DFT results

orthorhombic AgPS (space group Pnma)
functional: DFT-r2SCAN
bulk elastic modulus: 60 GPa

tetragonal Mn3Co4Sb (space group I4/mmm)
functional: DFT-r2SCAN
bulk elastic modulus: 192 GPa

RbCdBr3 (space group Pnma)
functional: r2SCAN+rVV10
bulk elastic modulus: 22 GPa

orthorhombic Mg2HgZnSe4 (space group Pmm2)
functional: DFT-PBEsol
bulk elastic modulus: 52 GPa

tetragonal Ti5Ga3 (space group I4/mcm)
functional: DFT-r2SCAN
bulk elastic modulus: 119 GPa

rhombohedral AcH3F6 (space group R3m)
functional: DFT-r2SCAN
bulk elastic modulus: 54 GPa

hexagonal Ta2Mn3Ge (space group P63/mmc)
functional: DFT-r2SCAN
bulk elastic modulus: 180 GPa

tetragonal Co2Cu5 (space group I4/mmm)
functional: DFT-PBEsol
bulk elastic modulus: 182 GPa

VNi4P16 (space group C2/c)
functional: DFT-r2SCAN
bulk elastic modulus: 130 GPa

hexagonal Hf5GaSb3 (space group P63/mcm)
functional: DFT-r2SCAN
bulk elastic modulus: 128 GPa

cubic Rb2AgTbCl6 (space group Fm-3m)
functional: r2SCAN+rVV10
bulk elastic modulus: 32 GPa

orthorhombic ZrRhPdCu (space group Pmmm)
functional: DFT-r2SCAN
bulk elastic modulus: 186 GPa

MgZnPt2O6 (space group R3)
functional: MACE-MPA-0 (machine-learned potential)
bulk elastic modulus: 182 GPa

MgHg2SSe2 (space group Cmc21)
functional: PET-MAD-S 1.6 (machine-learned potential)
bulk elastic modulus: 49 GPa

cubic Ra2BaWO6 (space group Fm-3m)
functional: DFT-r2SCAN
bulk elastic modulus: 104 GPa

tetragonal Cs2NaLaF6 (space group I4/m), fixed Rb2NaLaF6 cell
functional: DFT-PBEsol
bulk elastic modulus: 45 GPa

orthorhombic Pd5Bi (space group Cmme)
functional: MACE-MPA-0 (machine-learned potential)
bulk elastic modulus: 139 GPa

tetragonal FePd7 (space group I4/mmm)
functional: DFT-r2SCAN
bulk elastic modulus: 185 GPa

monoclinic Ca2Mn2P2N (space group C2/m)
functional: DFT-r2SCAN
bulk elastic modulus: 70 GPa

GeP (space group R-3m), on the lattice of SiP
functional: rev-vdW-DF2
bulk elastic modulus: 55 GPa

novgorodovaite (Ca2(C2O4)Cl2·2H2O)
functional: DFT-r2SCAN
bulk elastic modulus: 48 GPa

trigonal NiAuBi2 (space group P-3m1)
functional: DFT-r2SCAN
bulk elastic modulus: 89 GPa

Hf2SnC MAX phase
functional: DFT-r2SCAN
bulk elastic modulus: 151 GPa
measured: bulk modulus = 169 GPa (211 MAX phase, hexagonal, powder, 300 K, high-pressure energy-dispersive XRD in DAC)

orthorhombic TaPt3 (space group Pmmn), fixed TaAu3 cell
functional: DFT-HSE06
bulk elastic modulus: 149 GPa

tetragonal Li3La2V4O12 (space group P42/mmc)
functional: DFT-r2SCAN
bulk elastic modulus: 185 GPa

monoclinic SrAl2O4 (space group C2)
functional: SevenNet-0+D3(BJ) (machine-learned potential)
bulk elastic modulus: 77 GPa

monoclinic SrCa5Mn4Ga2O16 (space group Pm)
functional: r2SCAN+U
bulk elastic modulus: 152 GPa

BaAg2Zn2 (space group I4/mmm)
functional: DFT-r2SCAN
bulk elastic modulus: 51 GPa

triclinic Sc2Zr5O13 (space group P1)
functional: DFT-r2SCAN
bulk elastic modulus: 207 GPa

orthorhombic LiPrGe2 (space group Pnma)
functional: DFT-r2SCAN
bulk elastic modulus: 60 GPa

tetragonal Zr2Rh2In (space group P4/mbm)
functional: DFT-r2SCAN
bulk elastic modulus: 153 GPa

Ca3CTe (space group Pm-3m)
functional: DFT-r2SCAN
bulk elastic modulus: 47 GPa